Simulation summary

DFT (r2SCAN) predicts that Al2CeN3 (Cmc21) has a volumetric mass density of 5.03 g/cm^3, a decomposition energy (negative if stable) of 102 meV per atom and a cohesive energy of 5.81 eV/atom.
DFT (r2SCAN) predicts that CoInMn2 (Imm2) has a modulus of the indium nuclear quadrupole coupling e²Qq/h of 72.9 MHz and a highest NQR transition frequency for In of 11.6 MHz.
DFT (r2SCAN) gives stoiberite (Cu5O10V2) an n-type DOS effective mass of 5.7 m_e, a N_c at 300 K of 3.4e+20 cm^-3, a spacing of the two lowest conduction bands in the spin channel of the CBM of 0.00 eV, an energy of the opposite-spin conduction band minimum above the CBM of 0.28 eV, an effective mass of a hole (m*_h) of 3.8 m_e and a m*_DOS,h of 2.9 m_e.
DFT (r2SCAN) gives BO8PTh2 (P21/c) a C44 of 57.3 GPa, a C55 of 73.0 GPa, a C66 of 79.1 GPa, a C15 of -30.3 GPa, a C25 of -15.6 GPa and a C35 of -20.8 GPa.
r2SCAN with HSE06 band edges predicts that Zr substituting for Tm in O12Tm6U (R-3) (in the growth regime where the defect forms most readily) (remark: further charges may be stable; Its formation energy is below zero at every Fermi level, so either the crystal takes up this defect in bulk, or a competing phase that would limit it isn't listed) has a formation energy in the +1 charge state with the Fermi level at the valence band maximum of -2.95 eV and a formation energy in the 0 charge state with the Fermi level at the valence band maximum of -0.27 eV.
DFT (r2SCAN) predicts that Ba2In2Mg3 (C2/m) has an EFG V_zz (Ba) of 9.52 ×10²¹ V/m², a Ba-site field-gradient asymmetry parameter of 0.53, a modulus of the barium nuclear quadrupole coupling e²Qq/h of 54.3 MHz, a highest NQR transition frequency for Ba of 28.4 MHz, an EFG V_zz (In) of 7.34 ×10²¹ V/m² and an In-site field-gradient asymmetry parameter of 0.17.
DFT (r2SCAN) predicts that Ge3La2O2Sc4 (I4/mmm) has an EFG V_zz (La) of 0.66 ×10²¹ V/m², a La-site field-gradient asymmetry parameter of 0.00, a modulus of the lanthanum nuclear quadrupole coupling e²Qq/h of 3.27 MHz, a highest NQR transition frequency for La of 0.700 MHz, an EFG V_zz (Sc) of -2.87 ×10²¹ V/m² and a Sc-site field-gradient asymmetry parameter of 0.25.
DFT (r2SCAN) gives N4Ti5Zr (C2/m) an average Bader volume of Zr of 10.7 Å3, an average Bader volume of Ti of 12.2 Å3 and an average Bader volume of N of 11.8 Å3.
DFT-PBEsol gives Cs2LiNF6 (Fm-3m) (at 9 GPa) (remark: doubtful) a directionally averaged hole effective mass (harmonic mean) of 2.067 m_e.
DFT (r2SCAN) predicts that dhcp Co (P63/mmc) has a bulk resistivity times mean free path along the axis where the product is largest of 7.58 ×10⁻¹⁶ Ω m² and a spin polarization of the current of 59 %.
r2SCAN+rVV10 predicts that AgO3Sb (Fd-3m) has a volume per atom of 13.5 Å3/atom. In experiments on it, the volume is 13.44 Å³/atom (298 K, diffraction).
r2SCAN+rVV10 predicts that Cl3HgTl (Pnma) has a mean vibrational wavenumber of the Tl sublattice of 41 cm-1, a mean vibrational wavenumber of the Hg sublattice of 65 cm-1 and a mean vibrational wavenumber of the Cl sublattice of 143 cm-1.